First-principles data

At the DFT (r2SCAN) level, Hg2O7Ru2 pyrochlore shows an energy above hull (E_hull) of 0.0 meV/atom, a cohesive energy E_c of 3.90 eV/atom, a theoretical density of 8.89 g/cc and a DFT+SOC formation energy of -0.856 eV/atom. At the r²SCAN+rVV10 with HSE06 band edges level, sulfur-site phosphorus (P_S) in titanium disulphide (#166) (remark: further charges may be stable) shows an ε(+3/−1) − E_v of 0.12 eV and an E_c − ε(+3/−1) of 0.54 eV. At the DFT (r2SCAN) level, GeO6SeSr (#149) shows a cell volume per atom of 12.6 A^3/atom. At the r²SCAN+rVV10 level, the SrF2(111) (Fm-3m)/Mo(110) (Im-3m) interface (remark: this method missed its lab check) shows an out-of-plane static ε_r of the film of 6.39. According to DFT (r2SCAN), CaMgO6Te2 (#15) has a single-crystal elastic constant C44 of 8.5 GPa, a single-crystal elastic constant C55 of 25.7 GPa, a single-crystal elastic constant C66 of 27.3 GPa, a single-crystal elastic constant C15 of -3.7 GPa, a single-crystal elastic constant C25 of 0.2 GPa and a single-crystal elastic constant C35 of 15.5 GPa. At the PBEsol+SOC level, CsNaP2Zn2 (#99) shows a directionally averaged hole effective mass (harmonic mean) of 0.482 m₀. According to PET-OMat-S (machine-learned potential), AsC2Hf4S (#187) has an elastic stiffness constant C44 of 142.3 GPa, a Voigt-Reuss-Hill Poisson ratio ν_VRH of 0.227, a polycrystalline P-wave velocity of 5.289 km/s, a transverse sound velocity v_t of the polycrystalline aggregate of 3.144 km/s and a Debye characteristic temperature from elastic data of 416.5 K. At the DFT (r2SCAN) level, IrLa4Pt (#12) shows a number of electrons in occupied 5d states per La atom of 2.1, a DOS-weighted average of E − E_F over occupied La 5d states of -1.95 eV, a number of electrons in occupied 4f states per La atom of 0.2, a DOS-weighted average of E − E_F over occupied La 4f states of -2.32 eV, a number of electrons in occupied 5d states per Ir atom of 7.9 and a DOS-weighted average of E − E_F over occupied Ir 5d states of -2.87 eV. At the DFT (r2SCAN) level, TiMn2 (P63/mmc) shows a reflectance at 450 nm of 53 %, a reflectance at 550 nm of 55 %, a reflectance at 633 nm of 57 % and a reflectance at 650 nm of 57 %. At the B3LYP level, hexagonal dipalladium silicide shows a cell volume per atom of 14.8 A^3/atom. When Pd2Si (P-62m) is measured, the volume is 13.94 Å³/atom (diffraction). At the DFT (r2SCAN) level, Y2Se2S (Cmcm) shows a single-crystal elastic constant C11 of 139 GPa, a single-crystal elastic constant C12 of 42.8 GPa, a single-crystal elastic constant C13 of 45.3 GPa, a single-crystal elastic constant C22 of 122 GPa, a single-crystal elastic constant C23 of 55.1 GPa and a single-crystal elastic constant C33 of 121 GPa. According to DFT (r2SCAN), Rh2Pd3Pt3 (Immm) has a rhodium site moment of 1.17 μB. At the evGW0@r²SCAN level, BF5Li2 (#141) shows a theoretical band-gap energy of 13.07 eV. At the r²SCAN with hybrid band edges level, an amorphous La0.7Ta0.3O1.54N0.17 gate dielectric on GaN (remark: a learned potential made the glass; this method failed a lab check: barrier for electrons) shows a conduction band offset (La0.7Ta0.3O1.54N0.17 relative to GaN) of 1.688 eV. At the DFT (r2SCAN) level, AgCaS3Y (#12) shows a conduction-band density-of-states effective mass of 0.50 m₀, a conduction band effective density of states N_c at 300 K of 9e+18 per cm³, an energy separation to the next conduction band of 0.74 eV, a hole effective mass m_h* of 0.62 m₀, a valence-band density-of-states effective mass of 1.2 m₀ and a N_v at 300 K of 3.4e+19 per cm³. According to DFT (r2SCAN), Y5ScIn6 (Immm) has a volume-normalised absorption cross-section of a small spherical particle in water over 400–700 nm of 14 μm²/μm³ and a volume-normalised absorption cross-section of a small spherical particle in water over 700–1350 nm of 3.8 μm²/μm³.